Computed values

Compound & Space group & System & experiment & Method & Remark & Result \\
\hline
monoclinic Fe2La2Si2C(2 0 -1) & C2/m & Si-terminated, with Fe beneath & - & r²SCAN & - & moment within spheres of topmost atoms (Fe) 1.76 μB \\
trigonal OsNaKF6 & P312 & - & - & r²SCAN & - & energy above hull 41 meV/atom; cohesive energy 4.16 eV/atom; density 3.97 g/cm³; formation energy with spin-orbit coupling -2.472 eV/atom \\
rhombohedral Al2O3(0001) covered by InSb(111)A & - & - & - & r2SCAN+rVV10 & - & work of separation 0.90 J/m²; shortest distance across 2.39 Å \\
Pd3(AsO4)2 & P-1 & (001) surface, ending in O over PdO, from the bulk band edges & - & r²SCAN & - & surface ionization energy 5.82 eV \\
monoclinic GaAl2Zr6C3 & C2/m & -2% (001) biaxial strain & - & PET-OMAD-S (machine-learned potential) & - & energy relative to the unstrained cell 11.21 meV/atom; mean in-plane stress, positive in tension -5.492 GPa \\
rhombohedral NpZn2RbCl8 & R-3 & - & - & r2SCAN+rVV10 & - & magnetisation 0.14 T \\
Zr2Te & P-3m1 & - & - & SevenNet-l3i5 (machine-learned potential) & - & volume 24.4 Å³ per atom \\
cubic Bi6Rh7Ca4 & Im-3m & - & - & r²SCAN & - & interband ε2 (0.5 eV) 93; interband ε2 (0.75 eV) 40; interband ε2 (1 eV) 35; interband ε2 (1.25 eV) 25; interband ε2 (1.5 eV) 27; interband ε2 (2 eV) 18 \\
rhombohedral ScAgLi2F6 & R3 & - & - & r²SCAN & - & electron effective mass 0.67 electron masses \\
CsCl-type LaSb & Pm-3m & - & LaSb (Fm-3m): formation enthalpy -261.1 kJ/mol (300 K, direct-reaction isoperibol calorimetry) & MS-PBEl & - & formation energy -1.05 eV per atom \\
monoclinic HfO2 & P21/c & C on O's site next to interstitial F & - & HSE & C_O–F_i(+5) can rearrange into a lower defect; C_O–F_i(+5) may not be converged; C_O–F_i(+4) can rearrange into a lower defect; C_O–F_i can rearrange into a lower defect & transition level above valence band (+5/+4) 1.37 eV; transition level below conduction band (+5/+4) 4.31 eV \\
hexagonal Bi2GaLa & P6/mmm & - & - & r2SCAN+rVV10 & - & mean on site force constant (La) 90 N/m; mean on site force constant (Ga) 85 N/m; mean on site force constant (Bi) 74 N/m \\
triclinic Ga3In5Se7S & P1 & neutral selenium self-interstitial, calculated in a cell of 32 atoms & - & r2SCAN+D3(BJ) & - & theoretical widest gap near the Fermi level 0.905 eV; theoretical gap between filled and empty levels 0.905 eV \\
a-In2O3–Al2O3–SnO2–ZnO (50 mol% In2O3, 13.9 mol% Al2O3, 21.3 mol% SnO2, 14.8 mol% ZnO) & - & - & - & r2SCAN with HSE06's shift & a learned potential made the glass & refractive index at 633 nm 2.046 \\
SrPbSiO4 & P212121 & - & - & r²SCAN & - & formation energy -2.70 eV per atom \\
cubic PtScLiSi & F-43m & - & - & r²SCAN & - & nearest neighbours (Li–Sc) 2.67 Å; nearest neighbours (Li–Si) 2.67 Å; nearest neighbours (Sc–Pt) 2.67 Å \\